Computed values

compound  space group  system  functional  remark  volume [Å³/atom]  expt.
orthorhombic Li2SiSSe2  Imm2  -  MS0  -  21.1  -
monoclinic Cs2Hg2I4Br2·H2O  Pc  -  r2SCAN+rVV10  -  33.0  volume 34.30 Å³/atom (296 K, diffraction)
RhAl6  Cmcm  -  DFT-r2SCAN  -  15.5  -
monoclinic Al2Au4Ag5  P2/m  -  DFT-r2SCAN  -  17.3  -
rhombohedral Ce2SiCl2  R-3m  -  r2SCAN+rVV10  -  29.5  -
rhombohedral PuAc3K4S8  R-3m  -  r2SCAN+rVV10  -  29.7  -
trigonal AlLiRb2F6  P-3m1  -1% equibiaxial strain in (11-20)  DFT-PBEsol  -  14.5  -
cubic RuV7  Im-3m  -  rMS-RPBEl  -  13.3  -
tetragonal Ni2Fe5Mn  P4/mmm  -  DFT-r2SCAN  -  11.8  -
tetragonal GaRuMg2Sr  P4/mmm  -  DFT-r2SCAN  -  24.2  -
orthorhombic chromium(II) orthosilicate  Fddd  -  r2SCANh  -  10.9  volume 10.89 Å³/atom (diffraction)
tetragonal Ga2AlPAs2  I-4m2  -  HSEsol  -  21.6  -
trigonal Hg3Zn3S4Te2  P3m1  -  DFT-r2SCAN  -  25.6  -
KTcF8  P4/nmm  -  DFT-r2SCAN  -  13.2  -
orthorhombic Ag4Au  Immm  -  HSE12  -  17.7  -
cubic Zn7Pt  Fm-3m  +1.5% equibiaxial strain in (110)  DFT-PBEsol  doubtful: the k-mesh, or the interpolation on it, may be too coarse  14.1  -
hexagonal AlZnV4N2  P-6m2  -  HSEsol  -  11.1  -
triclinic PuHg2CsBr8  P-1  -  r2SCAN+rVV10  -  35.8  -
orthorhombic Ir2Sc3Si4  Pnma  -  DFT-r2SCAN  -  16.3  -
rhombohedral AlCu2Ba  R-3m  -  DFT-r2SCAN  -  23.0  -
tetragonal AgRuLa2N  P4/mmm  -  DFT-r2SCAN  -  21.5  -
rhombohedral zinc hexafluorozirconate  R-3  ε_[0001] = +0.8%, uniaxial  PET-OMAD-S (machine-learned potential)  -  15.9  -
monoclinic WGeSi  C2/c  -  DFT-r2SCAN  -  14.2  -
orthorhombic Rh3AsP  I2_12_12_1  +1.6% equibiaxial strain in (100)  r2SCAN+rVV10+SOC  -  14.7  -
rhombohedral Ba4OSe3  R-3m  -  DFT (LDA)  -  29.9  -
rhombohedral TlRb2NaI6  R-3  -  DFT-PBEsol  -  42.1  -
cubic Pt7Pd  Fm-3m  spin polarization neglected  DFT-r2SCAN  -  15.2  -
orthorhombic Ti3Hf  Cmcm  -  DFT-r2SCAN  -  18.6  -
tetragonal GaPd6Y  P4/mmm  -  DFT-r2SCAN  -  15.9  -
CrPt5  Pm  +2.4% uniaxial strain along [010]  HSE03  -  15.5  -
orthorhombic MoWTa2N4  Pmm2  -  DFT-r2SCAN  -  10.4  -
TiAl3-type Pd3In  I4/mmm  +3% uniaxial strain along [100]  DFT-r2SCAN  -  16.2  -